At the first-order quasi-harmonic phonons in HSE06 (with r²SCAN's k-mesh correction) level, alpha-PbO2-type germanium(IV) oxide (GeO2) shows an average linear thermal expansion coefficient at 300 K (HSE06) of 5.0 ppm/K, a mean linear thermal expansion coefficient from 300 to 1000 K calculated with HSE06 of 6.6 ppm/K, a thermodynamic Grüneisen parameter at 300 K calculated with the HSE06 hybrid functional of 1.26, a (∂P/∂T)_V at 300 K (HSE06) of 3.85 MPa/K, a Reuss bulk modulus B_R at 300 K (HSE06) of 255.7 GPa and a constant-pressure heat capacity C_p at 300 K (HSE06) of 50.7 J/(mol K). As measured, it has a bulk modulus of 256 GPa (powder, diamond-anvil X-ray diffraction). As measured, GeO2 (amorphous) has a linear thermal expansion coefficient of 6.9 10⁻⁶/K (298 K) and a Grüneisen parameter of 0.2 (293 K). As measured, GeO2 (hexagonal, P3121) has a heat capacity of 12.45 cal/(mol K) (298.15 K).

According to r²SCAN, AgCuZnF6 (P-31c) has a lattice vibrational entropy at 50 K of 24.3 J/(mol K), a lattice vibrational entropy at 100 K of 74.7 J/(mol K), a lattice vibrational entropy at 200 K of 170.1 J/(mol K), a lattice vibrational entropy at 298 K of 243.9 J/(mol K), a lattice vibrational entropy at 600 K of 389.7 J/(mol K) and a lattice vibrational entropy at 1000 K of 501.3 J/(mol K).

According to r²SCAN, PdSbSe (P213) has a heat capacity at constant volume (50 K) of 27.3 J/(mol K), a heat capacity at constant volume (100 K) of 54.3 J/(mol K), a heat capacity at constant volume (200 K) of 68.7 J/(mol K), a heat capacity at constant volume (298 K) of 72.0 J/(mol K), a heat capacity at constant volume (600 K) of 74.1 J/(mol K) and a heat capacity at constant volume (1000 K) of 74.7 J/(mol K).

At the r²SCAN+rVV10 level, Rb3AgMg2Cl9 (P-3m1) shows an E_above_hull of 48 meV/atom, a cohesive energy of 3.35 eV per atom, a DOS at E_F of 0.16 per eV per atom, a Sommerfeld parameter γ from the bare DOS at E_F of 5.9 mJ/(mol K²) and a crystal density of 3.21 g/cm³.

At the r²SCAN+rVV10 level, CsK4I5 (Immm) shows a heat capacity at constant volume (50 K) of 173 J/(mol K), a heat capacity at constant volume (100 K) of 225 J/(mol K), a heat capacity at constant volume (200 K) of 243 J/(mol K), a heat capacity at constant volume (298 K) of 246 J/(mol K), a heat capacity at constant volume (600 K) of 249 J/(mol K) and a heat capacity at constant volume (1000 K) of 249 J/(mol K).

According to r²SCAN, V2CrCo3Ga2 (Pn-3m) has an E_above_hull of 25 meV/atom, a cohesive energy of 4.34 eV per atom, a DOS at E_F of 0.31 per eV per atom, a Sommerfeld parameter γ from the bare DOS at E_F of 5.84 mJ/(mol K²) and a crystal density of 8.19 g/cm³.

According to r²SCAN, K2Nd2IrO7 (R-3c) has a heat capacity at constant volume (50 K) of 58 J/(mol K), a heat capacity at constant volume (100 K) of 127 J/(mol K), a heat capacity at constant volume (200 K) of 208 J/(mol K), a heat capacity at constant volume (298 K) of 246 J/(mol K), a heat capacity at constant volume (600 K) of 283 J/(mol K) and a heat capacity at constant volume (1000 K) of 293 J/(mol K).

At the PBEsol+DMFT level, a (100) film of LaNiCuSi2 (about 8 Å thick (on the ordered crystal's own axes), with Zn for the outermost Cu) shows a linear specific heat coefficient γ of 6.410 mJ/(mol K²).

According to r²SCAN+rVV10, CsTbS2 (R-3m) has a lattice vibrational entropy at 50 K of 23.2 J/(mol K), a lattice vibrational entropy at 100 K of 58.8 J/(mol K), a lattice vibrational entropy at 200 K of 113.6 J/(mol K), a lattice vibrational entropy at 298 K of 150.4 J/(mol K), a lattice vibrational entropy at 600 K of 218.0 J/(mol K) and a lattice vibrational entropy at 1000 K of 268.4 J/(mol K).

According to r²SCAN, La2Pd3Ga4Si (P-4m2) has an E_above_hull of 80 meV/atom, a cohesive energy of 4.41 eV per atom, a DOS at E_F of 0.56 per eV per atom, a Sommerfeld parameter γ from the bare DOS at E_F of 13.3 mJ/(mol K²) and a crystal density of 7.69 g/cm³.

At the r²SCAN level, Cu9Ta16O48 (Fmmm) shows an E_above_hull of 4 meV/atom, a cohesive energy of 6.63 eV per atom, a DOS at E_F of 0.20 per eV per atom, a Sommerfeld parameter γ from the bare DOS at E_F of 34.3 mJ/(mol K²), a crystal density of 8.24 g/cm³ and a DFT+SOC formation energy of -2.533 eV per atom.

At the r²SCAN level, Ag2BiO3 (Pnn2) shows a heat capacity at constant volume (50 K) of 50.4 J/(mol K), a heat capacity at constant volume (100 K) of 79.8 J/(mol K), a heat capacity at constant volume (200 K) of 115.2 J/(mol K), a heat capacity at constant volume (298 K) of 130.8 J/(mol K), a heat capacity at constant volume (600 K) of 144.6 J/(mol K) and a heat capacity at constant volume (1000 K) of 147.6 J/(mol K).

According to r²SCAN, NbPd2Cu2 (C2/m) has an E_above_hull of 38 meV/atom, a cohesive energy of 4.71 eV per atom, a DOS at E_F of 0.33 per eV per atom, a Sommerfeld parameter γ from the bare DOS at E_F of 3.85 mJ/(mol K²) and a crystal density of 10.22 g/cm³.

At the r²SCAN level, Sc2Mn2C3 (C2/m) shows an E_above_hull of 37 meV/atom, a cohesive energy of 5.74 eV per atom, a DOS at E_F of 0.34 per eV per atom, a Sommerfeld parameter γ from the bare DOS at E_F of 5.60 mJ/(mol K²) and a crystal density of 4.76 g/cm³.

At the r²SCAN+rVV10 level, Pb2As2Po5 (P-3m1) shows an E_above_hull of 85 meV/atom, a cohesive energy of 2.80 eV per atom, a DOS at E_F of 0.005 per eV per atom, a Sommerfeld parameter γ from the bare DOS at E_F of 0.099 mJ/(mol K²), a crystal density of 9.14 g/cm³ and a DFT+SOC formation energy of -0.010 eV per atom.

According to r²SCAN, Ba2Mg4GaSi3 (P-4m2) has an E_above_hull of 55 meV/atom, a cohesive energy of 3.12 eV per atom, a DOS at E_F of 0.44 per eV per atom, a Sommerfeld parameter γ from the bare DOS at E_F of 10.3 mJ/(mol K²) and a crystal density of 3.55 g/cm³.

According to r²SCAN, ZrCoRuGa (F-43m) has an E_above_hull of 34 meV/atom, a cohesive energy of 5.39 eV per atom, a DOS at E_F of 0.06 per eV per atom, a Sommerfeld parameter γ from the bare DOS at E_F of 0.56 mJ/(mol K²) and a crystal density of 9.15 g/cm³.

At the r²SCAN level, Sc3Zr3PdTe2 (P-62m) shows an E_above_hull of 60 meV/atom, a cohesive energy of 4.94 eV per atom, a DOS at E_F of 0.95 per eV per atom, a Sommerfeld parameter γ from the bare DOS at E_F of 20.16 mJ/(mol K²), a crystal density of 6.56 g/cm³ and a DFT+SOC formation energy of -0.733 eV per atom.

According to r²SCAN+U+rVV10, NaTl3Mn2Br9 (P-3m1) has an E_above_hull of 79 meV/atom, a DOS at E_F of 0.12 per eV per atom, a Sommerfeld parameter γ from the bare DOS at E_F of 4.3 mJ/(mol K²), a crystal density of 5.49 g/cm³ and a DFT+SOC formation energy of -1.036 eV per atom.

At the r²SCAN level, Sc4ZrCo (P4/mmm) shows an E_above_hull of 36 meV/atom, a cohesive energy of 4.50 eV per atom, a DOS at E_F of 1.00 per eV per atom, a Sommerfeld parameter γ from the bare DOS at E_F of 14.10 mJ/(mol K²) and a crystal density of 4.19 g/cm³.

According to r²SCAN, Sc2Pd (Fd-3m) has an E_above_hull of 0.0 meV/atom, a cohesive energy of 4.71 eV per atom, a DOS at E_F of 0.73 per eV per atom, a Sommerfeld parameter γ from the bare DOS at E_F of 5.19 mJ/(mol K²) and a crystal density of 5.41 g/cm³.

According to r²SCAN, SrVNiAs2 (I-4m2) has an E_above_hull of 0.0 meV/atom, a cohesive energy of 4.22 eV per atom, a DOS at E_F of 0.38 per eV per atom, a Sommerfeld parameter γ from the bare DOS at E_F of 4.50 mJ/(mol K²) and a crystal density of 5.83 g/cm³.

According to r²SCAN+rVV10, amorphous Ge28S56Se16 (remark: a learned potential made the glass) has a vibrational entropy at 300 K of 3.94 k_B per atom and a zero-point energy (ZPE) of 40.1 meV/atom.

At the r²SCAN level, LiNb3O8 (C2/c) shows a heat capacity at constant volume (50 K) of 25 J/(mol K), a heat capacity at constant volume (100 K) of 85 J/(mol K), a heat capacity at constant volume (200 K) of 176 J/(mol K), a heat capacity at constant volume (298 K) of 224 J/(mol K), a heat capacity at constant volume (600 K) of 275 J/(mol K) and a heat capacity at constant volume (1000 K) of 290 J/(mol K).